Calculated properties

## CuHgF4 (I4/mcm)
r2SCAN+U results
mean Bader basin volume (Cu): 10.2 Å³
mean Bader basin volume (Hg): 16.5 Å³
mean Bader basin volume (F): 12.6 Å³

## CdZr₂N (R-3m, rhombohedral), in the MgZr₂N lattice
r²SCAN results
phonon-limited resistivity at 300 K: 39 μΩ cm

## cesium hydrogen sulfide (I4/m, tetragonal), (110) slab, terminated by H over Cs₂S₂, from the bulk band edges
HSE results
surface ionization energy: 5.0 eV

## Ca6As2Se3 (C2/m), bands: hse06, direction: fastest, kelvin: 300, field: 100, length: 50
ensemble Monte Carlo (on r2SCAN's valleys corrected by HSE06) results
maximum drift velocity of electrons: 1.00 10⁷ cm/s
field at which electrons reach 90% of their maximum velocity: 76 kV/cm
drift velocity of electrons at 100 kV/cm: 0.99 10⁷ cm/s
mean energy of electrons at 100 kV/cm: 0.128 eV
mean velocity of electrons over their first 50 nm at 100 kV/cm: 1.01 10⁷ cm/s
electron mobility along the field by Monte Carlo: 190 cm²/(V s)

## ScGa₂Al₃ (C2/c, monoclinic)
r²SCAN results
states at the Fermi level: 0.38 per eV per atom

## Ru₂NbSi (P4/mmm, tetragonal)
r²SCAN results
permittivity at 633 nm (ε1): 11
permittivity at 633 nm (ε2): 24

## NaScOsH6 (F-43m)
GGA-PBEsol results
bulk modulus: 80 GPa

## Ti₂CoPt (P2/m, monoclinic)
r²SCAN results
bulk modulus: 170 GPa

## Ca₂TeSe (P4/mmm, tetragonal)
HSE results
computed least direct gap: 2.53 eV
computed band gap with spin-orbit coupling: 2.28 eV
computed least direct gap with spin-orbit coupling: 2.28 eV

## Sn₂OF₂ (C2/m, monoclinic), p-type carriers
r2SCAN + SOC results
highest power factor over relaxation time (300 K): 17 ×10¹⁰ W/(m K² s)
highest power factor over relaxation time (600 K): 32 ×10¹⁰ W/(m K² s)
highest power factor over relaxation time (900 K): 45 ×10¹⁰ W/(m K² s)

## chalcopyrite BeSnAs2 (I-42d)
r²SCAN results
remark: without LO-TO splitting
top optical phonon: 517 cm-1

## bismuth iridate pyrochlore
HSE results
computed band gap: 0.0 eV
experiment: band gap = 0 eV (a metal, no gap)

## Sc4AuZn3 (P4/mmm)
r²SCAN results
states at Fermi level with spin-orbit coupling: 0.56 per eV per atom

## palladium monoselenide (P4₂/mbc, tetragonal), O dopant on a Se site, at (0.4, 0.9, 0.25), Wyckoff 8g, synthesis conditions most conducive to this defect
r2SCAN with HSE06 band edges results
formation energy with Fermi level at valence band top (charge 0): 0.85 eV

## NiB2O4 (C2/c)
r2SCANh results
band gap by r2SCANh: 4.68 eV
excess of the least direct gap over the band gap by r2SCANh: 0.05 eV

## Y3Ir2Ge4 (C2/m)
r²SCAN results
electrons per atom (filled shells, Ge 4p): 2.9
band centre from the Fermi level (filled shells, Ge 4p): -3.50 eV